DFT (r2SCAN) run on Mg8NiIn5 (I-4) finished: cell volume per atom = 22.5 Å³/atom
DFT (r2SCAN) run on TiCoSn (Pnma) finished: cell volume per atom = 16.6 Å³/atom; vs measured: TiCoSn (F-43m): volume = 17.97 Å³/atom (diffraction)
DFT (r2SCAN) run on Li3CmSe3 (R-3) finished: cell volume per atom = 22.9 Å³/atom
PET-MAD-S 1.6 (machine-learned potential) run on RhCu4 (I4/mmm) finished: cell volume per atom = 12.0 Å³/atom
r2SCAN+rVV10 run on Pm6HgSe4 (Cmcm) finished: cell volume per atom = 27.6 Å³/atom
DFT (LDA) run on LiCuAg2Cl4 (Fmm2) finished: cell volume per atom = 21.3 Å³/atom
DFT (PBEsol) run on ordered Hf0.75Zr0.25 (Pmm2) finished: cell volume per atom = 21.8 Å³/atom
hybrid DFT (HSE06) run on ZrTaN (P4/nmm) finished: cell volume per atom = 14.4 Å³/atom
r2SCAN+rVV10 run on Sn2Ge2Se3Te (Pm), uniaxial strain ε = +4.5% along [010] finished: cell volume per atom = 27.2 Å³/atom
DFT (r2SCAN) run on La3Cu4Al4 (I-43m) finished: cell volume per atom = 20.7 Å³/atom
DFT (r2SCAN) run on Ca2Al3Sn (R-3m) finished: cell volume per atom = 22.6 Å³/atom
DFT (r2SCAN) run on Lu0.75Bi0.25VO4 (I41/a), random alloy finished: cell volume per atom = 11.7 Å³/atom
hybrid DFT (HSE06) run on HgCr2O4 (I41/amd), biaxially strained by -2% in the (100) plane finished: cell volume per atom = 11.4 Å³/atom; vs measured: unstrained HgCr2O4 (Fd-3m): volume = 11.53 Å³/atom (293 K, diffraction)
DFT (PBEsol) run on KNaLiVTe4 (I-4) finished: cell volume per atom = 32.9 Å³/atom
PET-MAD-S 1.6 (machine-learned potential) run on HfV2C2 (Immm) finished: cell volume per atom = 12.1 Å³/atom
SevenNet-l3i5 (machine-learned potential) run on Cs3SO4Br (P-43m) finished: cell volume per atom = 29.2 Å³/atom